Q: What does r2SCAN+rVV10 give for NaReBr6 in C2/m?
A: The magnetisation is 0.10 T and the spin polarisation at Fermi level is 100 %.

Q: What does r2SCAN give for GdMgCu in P-62m?
A: The magnetisation is 1.43 T and the spin polarisation at Fermi level is 7 %.
As measured, GdMgCu (P-62m) has a saturation moment per atom of 2.433 μB (powder, 3 K, vibrating-sample magnetometry at 80 kOe).

Q: What does r2SCAN give for La2Mg6Ag3 in P-62m?
A: The magnetisation is 0.020 T and the spin polarisation at Fermi level is -7 %.

Task: estimate the r2SCAN result for Ca4Mg4O(PO4)4F3 in C2.
Answer: magnetisation 0.032 T

Q: What does r2SCAN+U give for KMgUCl6 in P-31c?
A: The magnetisation is 0.13 T.

Task: estimate the r2SCAN result for La5In4 in C2/m.
Answer: magnetisation 0.047 T and spin polarisation at Fermi level 47 %

Task: estimate the r2SCAN result for Li2CeScSe4 in P2/m.
Answer: magnetisation 0.063 T

Task: estimate the r2SCAN+rVV10 result for C13H13ClCuN2O3 in P-1.
Answer: magnetisation 0.036 T

Q: What does r2SCAN give for NaLi2RuF6 in R3?
A: The magnetisation is 0.10 T.

Q: What does r2SCAN+rVV10 give for Cs3Ce3YS8 in R-3m?
A: The magnetisation is 0.048 T and the spin polarisation at Fermi level is 100 %.

Q: What does r2SCAN give for Ni6Be5B in Cmmm?
A: The magnetisation is 0.14 T and the spin polarisation at Fermi level is 13 %.

Task: estimate the r2SCAN result for MnV3Se8 in P63mc.
Answer: magnetisation 0.28 T and spin polarisation at Fermi level 67 %

Q: What does r2SCAN give for ordered Rb0.25Na0.75O2 in I4/mmm?
A: The magnetisation is 0.26 T and the spin polarisation at Fermi level is -100 %.

Q: What does r2SCAN+U give for Mg2FeNb2O8 in C2/c?
A: The magnetisation is 0.32 T.

Task: estimate the r2SCAN+rVV10 result for Rb3ZrSb2Te6 in C2/m.
Answer: magnetisation 0.027 T and spin polarisation at Fermi level 100 %

Q: What does r2SCAN give for Sc2Mn4Si3C3 in C2/c?
A: The magnetisation is 0.002 T and the spin polarisation at Fermi level is -9 %.

Task: estimate the r2SCAN+U result for Co3Fe(PO4)4 in Pm.
Answer: magnetisation 0.043 T

Task: estimate the r2SCAN+rVV10 result for Cs3CeBi2S6 in C2/m.
Answer: magnetisation 0.032 T

Q: What does r2SCAN+U give for MnGe2O6 in P42/mnm?
A: The magnetisation is 0.42 T.

Task: estimate the r2SCAN result for Sr2NiPt4Sb3 in P-4m2.
Answer: magnetisation 0.055 T and spin polarisation at Fermi level -26 %

Task: estimate the r2SCAN+rVV10 result for K3AgU3S8 in R-3m.
Answer: magnetisation 0.17 T

Q: What does r2SCAN give for CeAsP4 in P21/m?
A: The magnetisation is 0.086 T.

Q: What does r2SCAN give for Sr2CeRhO6 in P21/c?
A: The magnetisation is 0.083 T.

Q: What does r2SCAN+rVV10 give for KTlPuBr6 in P-31c?
A: The magnetisation is 0.14 T.

Task: estimate the r2SCAN+rVV10 result for Na2Ce2USe6 in C2/m.
Answer: magnetisation 0.073 T

Task: estimate the r2SCAN result for Ba4RuIr2O10 in Cmc21.
Answer: magnetisation 0.092 T

Q: What does r2SCAN+U give for LiScVCl6 in P-31c?
A: The magnetisation is 0.18 T.

Q: What does r2SCAN give for Rb3ReF8 in P63mc?
A: The magnetisation is 0.11 T.

Task: estimate the r2SCAN result for Y4Co4Ga in C2/m.
Answer: magnetisation 0.22 T and spin polarisation at Fermi level 3 %

Q: What does r2SCAN+U+rVV10 give for NaMn5Cl12 in C2/m?
A: The magnetisation is 0.68 T.

Q: What does r2SCAN give for NiPd3Cu2 in Cmmm?
A: The magnetisation is 0.23 T and the spin polarisation at Fermi level is -54 %.

Q: What does r2SCAN+rVV10 give for KNa2GdI6 in C2?
A: The magnetisation is 0.19 T.